DFT results

rhombohedral Ca2PBr (#166)
functional: r2SCAN+rVV10
energy above hull: 0.0 meV/atom
cohesive energy: 4.17 eV/atom
density: 2.98 g/cm³

tetragonal LaNbRu2 (#123)
functional: r2SCAN
field gradient Vzz (La): -22.6 ×10²¹ V/m²
field gradient's asymmetry (La): 0.00
quadrupole coupling size (La): 113 MHz
highest NQR line (La): 24.2 MHz
field gradient Vzz (Nb): 1.39 ×10²¹ V/m²
field gradient's asymmetry (Nb): 0.00

trigonal germanium(IV) sulfide(10-13) surface (#152)
functional: r2SCAN
surface energy: 0.3 J/m²

4H-SiC (P63mc), W on Si's site, site 2a at 0 0 0, in the growth that favours it most
functional: r2SCAN with HSE06 band edges
formation energy with Fermi level in mid gap: 4.12 eV

triclinic CrVMoO7 (#2)
functional: r2SCAN+U
rms displacement at 298 K (Mo, a): 0.085 Å
rms displacement at 298 K (Mo, b): 0.095 Å
rms displacement at 298 K (Mo, c): 0.071 Å
rms displacement at 298 K (O, a): 0.117 Å
rms displacement at 298 K (O, b): 0.117 Å
rms displacement at 298 K (O, c): 0.114 Å

monoclinic KAg2InF6 (#14)
functional: r2SCAN
electron mass (along b): 0.50 m_e
electron mass (at 3° from the normal to the bc plane): 0.52 m_e
electron mass (at 3° from c): 0.54 m_e

monoclinic Ca6Sb2AsP (#14), erbium substituting for calcium, on the 4e position, fractional coordinates 0.37, 0.05, 0.25
functional: HSE06
remark: 4f levels left out
transition level above valence band (+1/0): 1.66 eV
transition level below conduction band (+1/0): 0.03 eV

cubic strontium yttrium niobate (#225)
functional: HSE06
calculated band gap: 4.5 eV
expt.: Sr2YNbO6 (P21/c): band gap = 3.9 eV (powder, diffuse reflectance)

tetragonal TaW6Al (#123), neutral vacant tungsten site (site 1 of 3), 32-atom host supercell
functional: HSE06
density of states within about 0.4 eV of the Fermi level: 0.531 states/eV per atom

monoclinic LiH2I (#11)
functional: LDA
remark: doubtful
hole mass (harmonic mean over directions): 0.739 m_e

monoclinic Ti3NbMn (#12)
functional: r2SCAN
interband ε2 (0.5 eV): 85
interband ε2 (0.75 eV): 66
interband ε2 (1 eV): 50
interband ε2 (1.25 eV): 37
interband ε2 (1.5 eV): 32
interband ε2 (2 eV): 29

orthorhombic Li4SrYb2P4 (#71)
functional: r2SCAN
electrons per atom (filled shells, Yb 5d): 1.9
electrons per atom (filled shells, Yb 4f): 13.7
band centre from the Fermi level (filled shells, Yb 4f): -0.42 eV
electrons per atom (filled shells, P 3p): 4.3
band centre from the Fermi level (filled shells, P 3p): -2.93 eV

orthorhombic SnPb3C2Ge2 (#25)
functional: SOGGA
formation energy: 0.9 eV per atom

monoclinic C10H16Cl4CoN6O2 (#15)
functional: r2SCAN+rVV10
mean Bader charge (Co): 1.15 e
mean Bader charge (C): 0.80 e
mean Bader charge (O): -1.25 e
mean Bader charge (N): -1.33 e
mean Bader charge (H): 0.26 e
mean Bader charge (Cl): -0.69 e

orthorhombic Ca2VO4Cl (#57)
functional: r2SCAN
density: 3.09 g/cm³
energy above competing phases: -15 meV/atom
cohesive energy: 5.77 eV/atom
expt.: density = 3.06 g/cm³ (spodiosite type, orthorhombic, directly measured density)

orthorhombic Mg2SiSe4 (#62)
functional: r2SCAN
rms displacement along one axis (Mg, 0 K): 6.4 pm
rms displacement along one axis (Mg, 300 K): 12.1 pm
rms displacement along one axis (Si, 0 K): 4.9 pm
rms displacement along one axis (Si, 300 K): 9.4 pm
rms displacement along one axis (Se, 0 K): 4.4 pm
rms displacement along one axis (Se, 300 K): 10.0 pm

hexagonal MoS2(0001) with a fcc Pt(111) overlayer
functional: r2SCAN+rVV10 with HSE06 band edges
remark: this method failed a lab check: a barrier's change between two metals on one substrate
electron barrier: 0.836 eV
hole barrier: 0.610 eV
expt.: Pt on MoS2: Schottky barrier for electrons = 0.23 eV (Arrhenius)

monoclinic ZnGeAsP(0 1 0) surface (#9), ZnGeAsP termination above ZnGeAsP, from the bulk band edges
functional: HSE06
surface ionization energy: 5.4 eV

orthorhombic Hf3Pb3C4Ge2 (#25)
functional: HSE06
remark: doubtful: it includes the strain energy of another functional's geometry
formation energy: 0.7 eV per atom

rhombohedral LaAlO3 (R-3c), -1% uniaxial strain along [11-20]
functional: PBEsol
lowest optical phonon at the zone centre (negative if imaginary): -27.72 cm⁻¹

monoclinic In2Cu3SnSb3 (#8), uniaxially strained by -1.5% along [010]
functional: r2SCAN
calculated band gap: 0.0 eV

cubic NaLaAuAs (#216)
functional: PBEsol
lowest optical phonon at the zone centre (negative if imaginary): 71.96 cm⁻¹
birefringence (extraordinary less ordinary index): 0.000

Y3RhIr2Zn2Sn (Amm2)
functional: r2SCAN
states at Fermi level with spin-orbit coupling: 0.65 per eV per atom

tetragonal BaAu2Se2 (#141)
functional: r2SCAN+rVV10
hole mass (in the ab plane): 0.58 m_e
hole mass (along c): 1.2 m_e

orthorhombic MgSiN2(010) with a hexagonal LaGa2(0001) overlayer
functional: r2SCAN+rVV10
shortest distance across: 2.32 Å
interface dipole: -0.40 eV

hexagonal Hf3Ru3GeSi2 (#189)
functional: r2SCAN
calculated band gap: 0.0 eV

rhombohedral Y3IrO6 (#148), nitrogen substituting for oxygen, Wyck. 18f, x/a = 0.03, y/b = 0.2, z/c = 0.89
functional: r2SCAN with HSE06 band edges
remark: further charges may be stable
zero phonon line (electron capture at charge 0): 2.91 eV
relaxation energy (electron capture at charge 0): 0.71 eV
mean phonon energy (electron capture at charge 0): 72 meV
lower bound on the Huang Rhys factor (electron capture at charge 0): 9.9
classical barrier to nonradiative capture (electron capture at charge 0): 1.70 eV
emission peak if radiative (electron capture at charge 0): 2.20 eV

orthorhombic InAlN2 (#33), manganese substituting for indium
functional: r2SCAN with HSE06 band edges
zero phonon line (hole capture at charge 0): 1.43 eV
relaxation energy (hole capture at charge 0): 0.49 eV
mean phonon energy (hole capture at charge 0): 62 meV
lower bound on the Huang Rhys factor (hole capture at charge 0): 7.9
classical barrier to nonradiative capture (hole capture at charge 0): 0.44 eV
emission peak if radiative (hole capture at charge 0): 0.93 eV

TiC(100)/1L-Bi2Se3 contact
functional: r2SCAN+rVV10
unrelaxed work of separation: 0.435 J/m²
spacing: 3.013 Å
work function of the contact: 4.569 eV
change of vacuum level on adding the sheet: 0.141 eV

triclinic MgMo3S4 (#2), vacant molybdenum site, 2i site at (0.46, 0.1, 0.77), under the growth conditions most favorable for the defect
functional: r2SCAN with HSE06 band edges
remark: further charges may be stable
formation energy with Fermi level in mid gap: 2.02 eV

orthorhombic La6Cu5Al (#65)
functional: r2SCAN
interband ε2 (3 eV): 8.8
interband ε2 (5 eV): 7.3

orthorhombic Fe5Pt4Ni (#47)
functional: PET-OMat-S (machine-learned potential)
remark: without LO-TO splitting
highest zone-center phonon frequency: 261 cm⁻¹